Simulation summary

Within r2SCAN+rVV10, Sr₅As₂OS in P4/mmm is found to have an E_hull of 66 meV per atom, an atomization energy per atom of 4.37 eV/atom and a theoretical density of 4.21 g/cm^3.
Within r2SCAN, Na₃Ca₃GaP₄ in P6₃mc is found to have a mean onsite force constant of the sodium atoms of 41 N/m, a mean onsite force constant of the calcium atoms of 70 N/m, a mean onsite force constant of the gallium atoms of 151 N/m and a mean onsite force constant of the phosphorus atoms of 102 N/m.
Within r2SCAN, Lu₄Rh₇Ge₆ in Im-3m is found to have a Fermi-level DOS projected onto Lu 5d orbitals (per eV per Lu atom) of 0.47, a Fermi-level DOS projected onto Lu 4f orbitals (per eV per Lu atom) of 0.002, a Fermi-level DOS projected onto Rh 4d orbitals (per eV per Rh atom) of 0.43, a Fermi-level DOS projected onto Ge 4s orbitals (per eV per Ge atom) of 0.028 and a Fermi-level DOS projected onto Ge 4p orbitals (per eV per Ge atom) of 0.27.
Within r2SCAN, delta-YH2 in Fm-3m is found to have an average volume per atom of 11.7 Å3/atom. In the lab, it shows a volume of 12.02 Å³/atom (diffraction).
CoRh₃Ir₄ in C2/m was studied in r2SCAN + SOC, where its orbital moment μL of Co for b-axis magnetisation equals 0.073 Bohr magnetons.
Within r2SCAN, SrTi₂O₅ in Cmcm is found to have an avg. Bader charge (Sr) of 1.64 e, an avg. Bader charge (Ti) of 2.33 e and an avg. Bader charge (O) of -1.26 e.
Within r2SCAN+U+rVV10, TlCdVBr₆ in C2 is found to have a vanadium 3d band centre (filled states only, valence band top at zero) of -1.72 eV, an electron occupation of the 4p subshell per bromine atom of 5.5 and a bromine 4p band centre (filled states only, valence band top at zero) of -1.94 eV.
CuAlTe₂ in I-42d (carriers: holes) was studied in PBEsol, with the gap widened to HSE06's, where its optical dielectric constant ε∞ with the gap opened to match HSE06 equals 8.0 and its ε_static (Eg widened to the HSE06 value) equals 9.6.
In₂Ga₂S₅Se in C2 was studied in r2SCAN, where its theoretical bandgap equals 0.54 eV.
Within r2SCAN+rVV10, CH₂ClHgN₅ in P2₁/c is found to have a pressure coefficient of the band gap dE_g/dP of 36.3 meV/GPa, a theoretical ∂Eg/∂(ln V) of -1.14 eV, a theoretical hydrostatic deformation potential of the lowest direct gap (dE/d ln V) of -1.56 eV and a B of 31.4 GPa.
The O 1s core level of LiNbO₂ in P6₃/mmc was studied in HSE06, where its core-level binding energy referenced to the VBM equals 530.07 eV.
Sc₂Os₅B₄ in Pbam was studied in Meep, on r2SCAN, where its ER of the wire-grid polarizer (WGP) at 365 nm equals 50.6 dB and its WGP transmission T (λ = 365 nm) equals 57 %.
Within r2SCAN, Sm₅TlGa₂ in I4/mcm (no spin) is found to have a ΔEf of -0.53 eV/atom.
Within r2SCAN, LaMgNiGe2 in P4/nmm is found to have a lightness (L*) of 77, a CIELAB a* of -2, a b* value of 4 and a chroma C* of 5.
InGeO₃ in C2/c was studied in r2SCAN, where its stiffness coefficient c46 equals -9.7 GPa.
Within r2SCAN, Mg2Pd5Au in I4/mmm is found to have an electronic DOS at the Fermi energy of 0.81 per eV per atom.